Simulation summary

When unstrained CdGeP2 (I-42d) is measured, a = 5.741, c = 10.775 Å. When unstrained CdGeP2 (chalcopyrite, I-42d) is measured, the density is 4.48 g/cm³.
Task: estimate the HSE06 result for chalcopyrite cadmium germanium phosphide (I-42d) (biaxially strained by +1.5% in the (001) plane).
Answer: lattice parameter a 5.848 angstrom, c-axis lattice parameter 10.65 angstrom, density ρ 4.505 g/cm^3, average nearest-neighbor distance 2.403 angstrom, shortest bond length from Cd to its first coordination sphere 2.589 angstrom and d_max from Cd to its first coordination shell 2.589 angstrom

Experiment gives Zn0.1Cd0.9Te (alloy, F-43m) a band gap of 1.58 eV (single crystal, 300 K, grown from zone-refined precursors).
Q: What does HSE06 give for a random alloy of ZnxCd1−xTe (x = 0.1) (P63mc)?
A: The computed band gap with SOC is 1.40 eV and the computed band-gap bowing is 0.29 eV.

Task: estimate the r2SCAN+rVV10 result for STe8 (C2).
Answer: density ρ 5.89 g/cm^3, energy relative to the most stable decomposition products 10 meV atom⁻¹ and cohesive energy Ec 2.56 eV/atom

Task: estimate the HSE06 result for SrAg2Te2 (P-3m1).
Answer: computed band-gap energy 1.8 eV

Task: estimate the HSE06 result for S vacancy in Mg6Se5S (C2/m) (remark: further charges may be stable).
Answer: (2+/+) level relative to the valence band maximum 2.06 eV, (2+/+) level's depth below the conduction band minimum 0.72 eV, (+/0) level relative to the valence band maximum 2.17 eV and (+/0) level's depth below the conduction band minimum 0.60 eV

Q: What does r2SCAN+U give for In2O7V2 (Cm)?
A: The me* is 1.80 m₀.

In the lab, MoS2 (P63/mmc) shows an electronic permittivity of 6.2 (single crystal, along c, oscillator fit to polarized infrared reflectance), a refractive index of 4.7 (molybdenite, at 589.3 nm) and a size of the birefringence of 1.34 (layered, uniaxial, at 1550 nm, optically negative, spectroscopic ellipsometry).
Task: estimate the HSE06 result for molybdenite (molybdenum disulfide) (P63/mmc).
Answer: clamped-ion dielectric permittivity ε(∞) 11.3, refr. index 3.36, n_max − n_min 1.483, normal-incidence reflectance below the band gap 0.293 and clamped-ion polarisability 10.1 Å³ per formula unit

Q: What does r2SCAN give for Al2PdPt (Fm-3m)?
A: The electronic DOS at the Fermi energy is 0.30 per eV per atom.

Q: What does r2SCAN give for W2Mo (P-3m1)?
A: The W 5d PDOS at EF (states/eV/W atom) is 0.36 and the Mo 4d PDOS at EF (states/eV/Mo atom) is 0.40.

Q: What does HSE06 give for HfNiZn2 (F-43m)?
A: The lowest optical-branch frequency at the BZ center (negative for an imaginary mode) is 133.0 cm-1.

Task: estimate the HSE06 with spin–orbit coupling result for electrons in Nb3S5 (P1).
Answer: thermoelectric power (TEP) at 600 K with doping of 1e+18 per cubic centimetre 15 μV K⁻¹, thermoelectric power (TEP) at 600 K with doping of 1e+19 per cubic centimetre 8 μV K⁻¹, thermoelectric power (TEP) at 600 K with doping of 1e+20 per cubic centimetre -55 μV K⁻¹ and thermoelectric power (TEP) at 600 K with doping of 1e+21 per cubic centimetre -52 μV K⁻¹

Task: estimate the r2SCAN+rVV10 result for AgCuS6 (C2/m).
Answer: repeat distance per layer in the bulk 7.02 angstrom and closest atomic contact between neighboring layers 3.62 angstrom